formula & space group & case & method & remark & result & expt. \\
\hline
ThPt & Cmcm & - & r2SCAN & - & resistivity at 300 K 15.0 μΩ cm & - \\
V5Ru3 & Cmmm & - & r2SCAN & - & log moment slope with log volume 24.3; hydrostatic bulk modulus 238 GPa & - \\
film of fcc Cu(111) on triclinic HfZrO$_{4}$(110) [baddeleyite (110)], lattice match 4 & - & - & r2SCAN+rVV10 & - & shortest distance across 1.99 Å; interface dipole 1.60 eV & - \\
monoclinic TlSmW$_{2}$O$_{8}$ & No. 15 & neutral O vacancy & r2SCAN & 4f moments left out & change of the net moment by a vacancy 0.00 μB & - \\
orthorhombic YbBi$_{2}$S$_{4}$ & No. 62 & - & r2SCAN & - & hole mass (along b) 36 m_e & - \\
orthorhombic Ta$_{4}$NbV$_{3}$C$_{8}$ & No. 25 & neutral Ta vacancy (site 2 of 3), 32 atoms per supercell & r2SCAN & - & density of states within about 0.4 eV of the Fermi level 0.337 states/eV per atom & - \\
orthorhombic W$_{3}$CoB$_{4}$ & No. 25 & - & r2SCAN & metallic, and in good metals electrons carry most of the heat & bulk over shear modulus 1.78; longitudinal sound speed 6.56 km/s; transverse sound speed 3.72 km/s; mean sound speed 4.14 km/s; Debye temperature 576 K; minimum lattice thermal conductivity 1.7 W/(m K) & - \\
orthorhombic V$_{5}$Ir & No. 65 & - & PET-OMAD-S (machine-learned potential) & - & lowest optical phonon at the zone centre (negative if imaginary) 142.5 cm⁻¹ & - \\
monoclinic NaPbO(AsO$_{4}$) & No. 15 & - & r2SCAN shifted to the HSE06 gap & - & onset of direct absorption at 1 per μm 3.32 eV; computed onset above band gap 0.51 eV; onset of direct absorption at 10 per μm 3.98 eV; direct absorption at 589 nm 0.00 per μm; efficiency of an ideal solar cell 0.5 μm thick by direct absorption 1.8 % & - \\
tetragonal LaNiCuGe$_{2}$ & No. 129 & - & r2SCAN & - & states at the Fermi level 0.40 per eV per atom & - \\
triclinic Na$_{2}$ZnBr$_{2}$I$_{2}$ & No. 1 & - & r2SCAN & - & lowest optical phonon at the zone centre (negative if imaginary) 30.57 cm⁻¹; mean electronic relative permittivity 2.821; long-wavelength refractive index (mean over directions) 1.680 & - \\
IrNiIn4 & P4/mmm & - & PBEsol & - & elastic constant C33 162.6 GPa; elastic constant C44 36.35 GPa; Poisson's ratio (Hill average) 0.343; longitudinal speed of sound in a polycrystal 3.980 km/s; transverse speed of sound in a polycrystal 1.945 km/s; elastic Debye temperature 238.9 K & - \\
monoclinic ThTi$_{2}$O$_{6}$ & No. 15 & - & HSE06 & - & energy of formation -3.48 eV per atom & ThTi2O6 (C2/m): formation enthalpy = -3097 kJ/mol (298 K, oxide melt drop solution calorimetry) \\
monoclinic KNaLiBr$_{3}$ & No. 11 & - & r2SCAN+rVV10 & - & hole mass (at 4° from [101]) 2.0 m_e; hole mass (along b) 3.4 m_e; hole mass (at 2° from [10−1]) 27 m_e & - \\
orthorhombic LaAg$_{2}$Zn$_{10}$ & No. 69 & - & r2SCAN & - & field gradient Vzz (La) 6.90 ×10²¹ V/m²; field gradient's asymmetry (La) 0.72; quadrupole coupling size (La) 34.4 MHz; highest NQR line (La) 6.95 MHz; field gradient Vzz (Ag) -3.40 ×10²¹ V/m²; field gradient's asymmetry (Ag) 0.76 & - \\
monoclinic ordered ScHf$_{1.5}$Zr$_{0.5}$ & No. 15 & - & r2SCAN & - & resistivity times mean free path along worst axis 20.1 ×10⁻¹⁶ Ω m² & - \\